First-principles data

Crystal  Space group  Case  Method  Remark  ω_max(Γ) [cm^-1]  measured
GaYSc₂N₄  R3m  fixed Sc₂InGaN₄ cell  DFT (PBEsol)  without LO-TO splitting  657  -
ZnLi₂Ge  F4̄3m  -  DFT (r2SCAN)  without LO-TO splitting  376  -
Fe₂CaSi₂  I4/mmm  uniaxial strain ε = -2% along [100]  hybrid DFT (HSE06)  doubtful; without LO-TO splitting  362  -
YScGe2O7  C2  -2.4% biaxial strain in the (001) plane  MACE-MPA-0 (machine-learned potential)  without LO-TO splitting  856  -
AgCNS  Pnnm  +1.5% biaxial strain in the (001) plane  MACE-MPA-0 (machine-learned potential)  without LO-TO splitting  2148  unstrained AgCNS (C2/c): highest zone-centre phonon 2150 cm⁻¹ (powder, Raman)
rock-salt ScSe  Fm3̄m  -2% biaxial strain parallel to (001)  DFT (PBEsol)  without LO-TO splitting  279  -
Zn₂Ag₂TeO₆  C2/m  at 4 gigapascals  DFT (PBEsol)  without LO-TO splitting  637  -
Ti3RuRh2  P4/mmm  -  hybrid DFT (HSE06)  without LO-TO splitting  279  -
anatase-type SnO₂  -  -  DFT (PBEsol)  without LO-TO splitting  725  SnO2 (rutile, P42/mnm): highest zone-centre phonon 779.5 cm⁻¹ (powder, 80 K, Raman spectroscopy)
B2AsSb  P-4m2  +1.5% shear strain between [100] and [001]  DFT (PBEsol)  without LO-TO splitting  674  -
Ag₂GeS₃  Cc  -1% biaxial strain parallel to (010)  DFT (PBEsol)  without LO-TO splitting  405  -
Rb₂Co(H₂P₂O₇)₂·2H₂O  P1̄  -  r²SCAN+U  without LO-TO splitting  3445  -
GaHf₂C  R3̄m  [112̄0] axis strained by +1.5%, remaining dimensions unchanged  SevenNet-l3i5 (machine-learned potential)  without LO-TO splitting  496  -
AlAgTi  P6₃/mmc  fixed TiPdAl cell  HISS  without LO-TO splitting  320  -
Sc₂OS₂  Cmc2₁  -  HSE06+D3(BJ)  without LO-TO splitting  511  -
MoVHf₃C₅  Cm  -  PET-OMat-S (machine-learned potential)  without LO-TO splitting  681  -
SrNi2Sb2  I4/mmm  -  DFT (r2SCAN)  has imaginary modes; without LO-TO splitting  212  -
ZrRh  Pm3̄m  -  SOGGA11  without LO-TO splitting  118  -
W₃C₂  Cmcm  -  DFT (PBEsol)  without LO-TO splitting  749  -
CaPS₃  C2/m  -  rev-vdW-DF2  without LO-TO splitting  543  -
Hf2ZrNi4Si4  Immm  -  DFT (PBEsol)  without LO-TO splitting  412  -
Sn₂ZrS₂Se₄  C2/m  -  r²SCAN+D3(BJ)  without LO-TO splitting  308  -
CuRuNb₂  P4/mmm  -  hybrid DFT (HSE06)  without LO-TO splitting  263  -
Na2Ti4O9  C2/m  -  DFT (r2SCAN)  has imaginary modes; without LO-TO splitting  942  -
SrCu₂B₂O₆  I4̄2m  -  DFT (r2SCAN)  without LO-TO splitting  1379  -
CrPO₄F  C2/c  -  r²SCAN+U  without LO-TO splitting  1051  -
K₃O₄F  I4/mmm  -  SevenNet-0 (machine-learned potential)  without LO-TO splitting  1199  -
BeK₂Rb₂AsP  R3m  [112̄0] axis strained by -3%, remaining dimensions unchanged  DFT (PBEsol)  without LO-TO splitting  830  -
fluorite-type Al₂Pt  -  uniaxial strain ε = -3.6% along [001]  DFT (PBEsol)  without LO-TO splitting  334  -
ZrBi₂CaO₆  R3  at 6 gigapascals  r²SCAN+D3(BJ)  without LO-TO splitting  680  -
MoW₃Si₂C₆  P3m1  -  DFT (r2SCAN)  without LO-TO splitting  777  -
Mg₂CaSb₂  P3̄m1  +2% biaxial strain parallel to (0001)  DFT (PBEsol)  without LO-TO splitting  239  -